alpha-NbPd3, (110) biaxial strain, ε = -1%
functional: r2SCAN-L
volume: 15.4 Å³/atom
experiment: unstrained NbPd3 (I4/mmm): volume = 14.90 Å³/atom (diffraction)

rhombohedral FrBa2Co2F9 (francium barium cobalt fluoride) [R3m]
functional: HSE06
calculated band gap: 5.14 eV

hexagonal intermetallic Y6RhIn2 [P-62m]
functional: r2SCAN
log moment slope with log volume: -0.10
hydrostatic bulk modulus: 57.6 GPa

AgCd2AlO4 [I-42m], N on O's site
functional: DD-RSH-CAM
transition level above valence band (+1/0): 0.23 eV
transition level below conduction band (+1/0): 2.22 eV
transition level above valence band (0/-1): 2.28 eV
transition level below conduction band (0/-1): 0.17 eV

Fm-3m TiN(100) on Fd-3m Ge(100)
functional: r2SCAN+rVV10 with HSE06 band edges
remark: this method failed a lab check: a barrier's change between two metals on one substrate
electron barrier: 0.90 eV
hole barrier: -0.23 eV
experiment: TiN on Ge: Schottky barrier for electrons = 0.18 eV (n-type, sputtered, annealed at 350 C, 1 nm Ti-Ge-N interlayer), Schottky barrier for holes = 0.5 eV (p-type, sputtered, annealed at 350 C, 1 nm Ti-Ge-N interlayer)

tetragonal ordered Ba0.5Ca0.5Au [P4/mmm]
functional: r2SCAN
states at the Fermi level: 0.65 per eV per atom

Ba24Zr5RuO36 [P-3]
functional: r2SCAN
calculated band gap: 0.80 eV

defect chalcopyrite cadmium gallium telluride, hole transport
functional: HSE06 + spin-orbit coupling
highest power factor over relaxation time (300 K): 5.9 ×10¹⁰ W/(m K² s)
highest power factor over relaxation time (600 K): 19 ×10¹⁰ W/(m K² s)
highest power factor over relaxation time (900 K): 35 ×10¹⁰ W/(m K² s)

orthorhombic AuGaSTe [I2_12_12_1]
functional: HISS
volume: 25.3 Å³/atom

rhombohedral CsGeBr3 [R3m], holes
functional: r2SCAN + spin-orbit coupling
highest power factor over relaxation time (with a coefficient of at least 100 microvolt per K, 900 K): 7.4 ×10¹⁰ W/(m K² s)

triclinic Ba2BiO4 (barium bismuth oxide) [P1]
functional: r2SCAN
elastic constant (C24): 0.1 GPa
elastic constant (C25): -0.2 GPa
elastic constant (C26): -0.1 GPa
elastic constant (C34): 0.9 GPa
elastic constant (C35): -0.3 GPa
elastic constant (C36): -0.8 GPa

cubic intermetallic Ca3Pt4Ga4 [I-43m]
functional: r2SCAN
states at the Fermi level: 0.27 per eV per atom

monoclinic TeSe2 [P2_1/c]
functional: HSE06
calculated band gap: 1.36 eV

rhombohedral KTlBi2Te4 (potassium thallium bismuth telluride) [R-3m]
functional: r2SCAN+rVV10
density: 6.84 g/cm³
energy above competing phases: 1 meV/atom
cohesive energy: 2.83 eV/atom

monoclinic ordered Mg0.5Hg0.5O [C2/c], evaluated at temperature T = 300 K
functional: r2SCAN
lattice thermal conductivity (a): 15 W/(m K)
lattice thermal conductivity (b): 10 W/(m K)
lattice thermal conductivity (c): 13 W/(m K)

tetragonal intermetallic Sr5Mg4Ga [P4/mmm]
functional: r2SCAN
states at the Fermi level per eV per atom of its element (Sr 4d): 0.90
states at the Fermi level per eV per atom of its element (Ga 4s): 0.024
states at the Fermi level per eV per atom of its element (Ga 4p): 0.84